## LaNiCuP2 (I-4m2)
DFT-r2SCAN results
bare Drude plasma energy: 4.26 eV
lowest bare plasma energy over all polarisations: 4.07 eV
lowest plasmon energy: 15.91 eV
−ε′/ε″ (633 nm): 0.00
solar absorptivity of the opaque material: 46 %
daylight transmission at 10 nm thickness: 39 %

## Rb$_2$Zn$_3$Se$_4$ (Ibam, #72)
r²SCAN+rVV10 shifted to the HSE06 gap results
RI at 589 nm (along a): 2.37
refractive index at 589 nm for light polarized along b: 2.37
refractive index at 589 nm for light polarized along c: 2.31

## Ca2Pd3PtAs4 (P-4m2)
DFT-r2SCAN results
ρ × λ (worst axis): 32.8 ×10⁻¹⁶ Ω m²

## Nb$_2$NiPt (Pmm2, #25), 3 + 3 superlattice
DFT-PBEsol results
volume per atom: 14.9 Å³ per atom

## Cs$_{18}$Br$_{19}$ (P2/m, #10)
DFT-HSE06 results
theoretical smallest direct band-gap energy E$_g$,dir: 3.26 eV

## Rh3In2Sn2 (R-3m)
DFT-r2SCAN results
formation enthalpy: -0.47 eV/atom

## MgCo$_3$Si$_7$ (R$\bar{3}$c, #167)
DFT-r2SCAN results
colour parameter L*: 77
colour parameter a*: -2
CIELAB b*: 1
CIELAB chroma C*: 2

## film of monoclinic La$_2$Si$_2$O$_7$ (011) on M'-GdTaO$_4$ (001)
r²SCAN+rVV10 results
interface separation energy: 1.08 J/m2
minimum interfacial distance: 2.20 Å
interfacial dipole shift: -1.98 eV

## ThNi$_2$B$_2$C (I4/mmm, #139)
DFT-r2SCAN results
small-sphere absorption in water over the 400–700 nm range: 18 μm²/μm³
small-sphere absorption in water over the 700–1350 nm range: 8.2 μm²/μm³

## Pd$_4$Ag$_3$Zn (I4/mmm, #139)
DFT-r2SCAN results
bare Drude plasma energy: 5.52 eV
lowest bare plasma energy over all polarisations: 5.30 eV
−ε′/ε″ (633 nm): 0.38
solar absorptivity of the opaque material: 37 %
daylight transmission at 10 nm thickness: 27 %
energy width ΔE of the hyperbolic window: 0.00 eV

## CsRbHBr3 (Cmcm)
r²SCAN+rVV10 shifted to the HSE06 gap results
static refractive index n(0): 1.62
electronic part of the relative permittivity (ε$_{el}$): 2.63
refractive index at 589 nm: 1.65
long-wavelength Δn: 0.144
Δn(589 nm): 0.159
Abbe no.: 35

## V$_2$MoO$_6$ (P4$_2$/mnm, #136)
r²SCAN+U results
principal EFG component V$_{zz}$ at the V site: 4.75 ×10²¹ V/m²
(V$_{xx}$ − V$_{yy}$)/V$_{zz}$ at the V site: 0.18
magnitude of C$_Q$(V): 5.98 MHz
highest nuclear quadrupole resonance frequency of vanadium: 1.28 MHz
principal EFG component V$_{zz}$ at the Mo site: 3.59 ×10²¹ V/m²
(V$_{xx}$ − V$_{yy}$)/V$_{zz}$ at the Mo site: 0.31

## Sb$_4$(P$_2$Se$_6$)$_3$ (P2$_1$/c, #14), missing selenium atom, site 4e at 0.13 0.15 0.06, in the growth that favours it most
r²SCAN+rVV10 with HSE06 band edges results
formation energy E$_f$ of the defect with charge +2 for a Fermi level at the top of the valence band: -0.19 eV
formation energy E$_f$ of the defect with charge +1 for a Fermi level at the top of the valence band: 0.31 eV
formation energy E$_f$ of the defect with charge 0 for a Fermi level at the top of the valence band: 0.58 eV
formation energy E$_f$ of the defect with charge -1 for a Fermi level at the top of the valence band: 2.45 eV
formation energy E$_f$ of the defect with charge -2 for a Fermi level at the top of the valence band: 4.05 eV

## Ag(VO)2(PO4)2 (P21/c)
r²SCAN+U results
mean Bader basin volume V$_{Bader}$ of Ag: 19.1 Å³
mean Bader basin volume V$_{Bader}$ of V: 7.0 Å³
mean Bader basin volume V$_{Bader}$ of P: 2.8 Å³
mean Bader basin volume V$_{Bader}$ of O: 14.1 Å³

## Sc$_4$RhPt$_5$ (C2/m, #12)
DFT-r2SCAN results
mean Bader basin volume V$_{Bader}$ of Sc: 9.6 Å³
mean Bader basin volume V$_{Bader}$ of Rh: 19.2 Å³
mean Bader basin volume V$_{Bader}$ of Pt: 21.8 Å³

## Y3Ir2AuIn3 (P-62m)
PBEsol+SOC results
plasma energy ħω_p: 3.4 eV
root mean square electron velocity on the Fermi surface: 0.35 ×10⁶ m/s
logarithmic average phonon frequency ω$_{log}$: 11 meV
coupling-weighted RMS phonon energy: 13 meV
product λ⟨ω²⟩ of electron-phonon coupling strength and mean-square phonon energy: 92 meV²
phonon energy at 50% of the integrated e-ph coupling strength λ: 12 meV

## ScAs$_3$S$_6$ (P2$_1$/m, #11), mobile holes (h⁺)
r²SCAN+SOC results
remark: The undoped crystal's own electrons and holes change the coefficient by 10 μV/K or more up to 10¹⁸ per cm³ at 600 K and up to 10¹⁹ at 900 K, and the second set's often at heavier doping and lower temperature too. Those values, of which some even have their sign reversed, hang on the gap, and on giving electrons and holes the same relaxation time. r2SCAN usually makes a gap too narrow. HSE06 gives these bands a gap of 1.25 eV
peak thermoelectric power factor per relaxation time at 300 K: 6.1 ×10¹⁰ W/(m K² s)
peak thermoelectric power factor per relaxation time at 600 K: 10 ×10¹⁰ W/(m K² s)
peak thermoelectric power factor per relaxation time at 900 K: 13 ×10¹⁰ W/(m K² s)

## LiRa$_4$Sb$_3$O$_{12}$ (Im$\bar{3}$m, #229)
DFT-r2SCAN results
m*$_{DOS}$ (electrons): 0.36 m_0
effective conduction band density of states (300 K): 5.3e+18 cm⁻³
CB1–CB2 separation: 3.74 eV
hole effective mass: 3.2 m_0
m$_h$* (DOS): 10 m_0
effective DOS N$_v$ (T = 300 K): 8.2e+20 cm⁻³

## Fe$_5$Te$_4$ (P4mm, #99)
DFT-r2SCAN results
theoretical electronic band gap: 0.00 eV

## Y$_3$Ir (Cmcm, #63)
r²SCAN+rVV10 results
density of states within about 0.2 eV of the Fermi energy: 1.033 states/eV per atom

## Ir$_2$PtCu$_2$Al$_3$ (Cmm2, #35)
DFT-PBEsol results
electrical resistivity at 300 K: 18.9 μΩ cm

## LaAu$_4$ (I4/mmm, #139)
DFT-r2SCAN results
bare Drude plasma energy: 5.28 eV
lowest bare plasma energy over all polarisations: 4.70 eV
lowest plasmon energy: 10.70 eV
−ε′/ε″ (633 nm): 0.82
solar absorptivity of the opaque material: 38 %
daylight transmission at 10 nm thickness: 38 %

## L21 NdCu₂In
DFT-r2SCAN results
λ at the reflectance dip: 390 nm
minimum reflectance of the dip: 43 %

## Ba2Te3 (P-1)
HSE06+SOC results
Seebeck coefficient at zero doping and 900 K with 1/τ(E) ∝ DOS(E): -736 μV K⁻¹

## TiMo7 (P4/mmm)
DFT-r2SCAN results
energy width ΔE of the hyperbolic window: 0.00 eV
mean interband ε″ (800–2500 nm): 40

## Ba$_6$Bi$_2$ON (Fm$\bar{3}$m, #225)
r²SCAN+rVV10 results
bare Drude plasma energy: 2.56 eV
lowest plasmon energy: 9.11 eV
solar absorptivity of the opaque material: 69 %
daylight transmission at 10 nm thickness: 51 %
mean interband ε″ (800–2500 nm): 4.4

## Y$_2$HfO$_5$ (Pnma, #62)
r²SCAN shifted to the HSE06 gap results
RI at 589 nm (along a): 1.95
refractive index at 589 nm for light polarized along b: 1.95
refractive index at 589 nm for light polarized along c: 1.96

## RbCuTiTe$_2$Se (P2$_1$/m, #11)
r²SCAN+rVV10 results
total spin mag. moment incl. SO coupling: 0.08 μB per formula unit

## ordered Zr$_{0.5}$Ti$_{0.5}$Sb (P2$_1$, #4)
DFT-r2SCAN results
principal EFG component V$_{zz}$ at the Zr site: 2.59 ×10²¹ V/m²
(V$_{xx}$ − V$_{yy}$)/V$_{zz}$ at the Zr site: 0.33
magnitude of C$_Q$(Zr): 11.0 MHz
highest nuclear quadrupole resonance frequency of zirconium: 3.24 MHz
principal EFG component V$_{zz}$ at the Ti site: 1.64 ×10²¹ V/m²
(V$_{xx}$ − V$_{yy}$)/V$_{zz}$ at the Ti site: 0.29

## C$_{11}$H$_{17}$NO$_6$ (P2$_1$, #4)
DFT-HSE06 results
theoretical electronic band gap: 6.45 eV

## LuZr$_2$TaPbC$_3$ (P6$_3$mc, #186)
DFT-r2SCAN results
formation enthalpy: -0.82 eV/atom

## double perovskite Ca₂CoWO₆
r²SCAN+U results
remark: without LO-TO splitting
highest-frequency Γ mode without LO–TO splitting: 820 1/cm
lab value: highest zone-centre phonon = 825 cm⁻¹ (powder, Raman)